LuN (space group Fm-3m), on the r2SCAN structure by LAK -> theoretical VBM–CBM gap 0.44 eV [expt.: band gap = 1.6 eV (rock-salt)]
C18H8CuF4N2O4 (space group P-1) by r²SCAN+rVV10 -> Vzz(Cu) -8.17 ×10²¹ V/m², asymmetry parameter of the electric field gradient at Cu 0.14, magnitude of the Cu quadrupole coupling constant 43.4 MHz, highest nuclear quadrupole resonance frequency of copper 21.8 MHz
(100)-oriented tetragonal BiMgBaF surface (space group P4/nmm, #129), film thickness 7.0 Å by PBEsol -> theoretical direct band gap 0.450 eV [expt.: bulk BiMgBaF (LaOAgS-type (1111) tetragonal, P4/nmm): band gap = 0.9 eV (powder, diffuse reflectance)]
orthorhombic ordered ScIn0.5Al0.5 (space group Pmmm, #47) by r2SCAN -> elastic stiffness C44 72.4 GPa, elastic stiffness C55 59.9 GPa, elastic stiffness C66 74.0 GPa
MgNi5As2 (space group Immm) by r2SCAN -> optical reflectivity R at 450 nm 49 %, optical reflectivity R at 550 nm 58 %, optical reflectivity R at 633 nm 61 %, optical reflectivity R at 650 nm 61 %
monoclinic NiYF5 (space group C2/c, #15) by r²SCAN+U -> net magnetic moment μ 0.00 Bohr magnetons per atom
orthorhombic In2ScLa3 (space group Ibam, #72) by r2SCAN -> theoretical VBM–CBM gap 0.00 eV
Ba3Sc2TeO9 (space group P63mc), at 600 K by r2SCAN -> median phonon MFP for thermal transport 3.6 nm, median heat-carrier speed 2.8 km s⁻¹, median phonon scattering time for heat-carrying modes 1.7 ps
Cu2ZnSiS4 (space group Pmn21) by MACE-MPA-0 (machine-learned potential) -> V/N 18.5 Å³ per atom [expt.: volume = 18.26 Å³/atom (296 K, diffraction)]
monoclinic TaFe2Te3 (space group P2_1/m, #11) by r²SCAN+rVV10 -> fractional change in magnetic moment per fractional change in volume 0.38, bulk modulus (K) 28.1 GPa
rhombohedral CdZr4P6O24 (space group R-3, #148) by r2SCAN -> 4d orbital population per Cd atom (occupied states) 10, DOS-weighted average of E − E_VBM over occupied Cd 4d states -6.67 eV, 4d orbital population per Zr atom (occupied states) 1.7, DOS-weighted average of E − E_VBM over occupied Zr 4d states -3.93 eV, 3p orbital population per P atom (occupied states) 1.0, DOS-weighted average of E − E_VBM over occupied P 3p states -5.02 eV
Gd5Tc2O12 (space group C2/m) by HSE06 -> theoretical direct band gap 1.28 eV
La3RhAu (space group Cmcm) by r2SCAN -> free-carrier plasma energy without interband screening 2.76 eV, minimum unscreened plasma energy over polarizations 2.60 eV, lowest plasmon energy 11.05 eV, Q_LSP (−ε′/ε″) at 633 nm 0.55, solar absorptance αs (opaque) 40 %, light transmittance τv of a 10 nm layer 38 %
(100)-oriented tetragonal PtIrSc2 surface (space group P4/mmm, #123), terminated by half a layer of Sc over IrPt by r2SCAN -> electron work function 2.53 eV
orthorhombic ZrSe5 (space group Cmcm, #63), -1.6% [001] uniaxial strain by r²SCAN+D3(BJ) -> maximum distance from Zr to its first-shell neighbors 2.746 angstrom, mean lateral strain ε_lat 0.282 %
orthorhombic GaInAsSb (space group Pmn2_1, #31), Ge_Ga center, sublattice concentration 1/8 by r2SCAN -> energy of substitution 1.34 eV
(001)-oriented orthorhombic CoMoP surface (space group Pnma, #62), terminated by Mo over P by r2SCAN -> Co magnetic moment (topmost sites, within atomic spheres) 1.04 Bohr magnetons
hexagonal Zn5Tm (space group P6_3/mmc, #194) by r2SCAN -> Zn–Zn nearest-neighbor distance 2.44 angstrom, shortest Tm–Zn distance 3.01 angstrom
triclinic C30H32N2O2S2Si2 (space group P-1, #2) by r²SCAN+rVV10 shifted to the HSE06 gap -> long-wavelength refractive index 1.90, ε∞ 3.62, refractive index at a wavelength of 589 nm 2.15, long-wavelength birefringence 0.610, birefringence (λ = 589 nm) 1.085, absorption threshold for vertical transitions at α = 1 μm⁻¹ 2.44 eV
orthorhombic germanium diphosphide (space group Pbam, #55), H_i center by r²SCAN+rVV10 with HSE06 band edges (remark: further charges may be stable) -> zero-phonon line for hole capture in charge state -1 1.13 eV, reorganization energy for hole capture by the q = -1 defect 0.61 eV, free-to-bound emission peak (radiative hole capture, initial q = -1) 0.51 eV, emission bandwidth at room temperature for hole capture by a center of charge -1 0.44 eV
monoclinic Au2ZnF8 (space group P2_1/c, #14) by r2SCAN -> theoretical lowest direct energy gap with spin–orbit effects 2.28 eV
tetragonal Rh2NiSc3 (space group P4/mmm, #123) by r2SCAN -> Im ε_inter at ħω = 3 eV 7.8, Im ε_inter at ħω = 5 eV 12
rhombohedral ordered Ga0.5Al0.5N (space group R-3m, #166), at p = 4 GPa by HSE06 -> V/N 8.7 Å³ per atom
orthorhombic VMgO3 (space group Cmcm, #63), V 2p3/2 XPS peak by HSE06 -> binding energy with respect to the top of the valence band 513.77 eV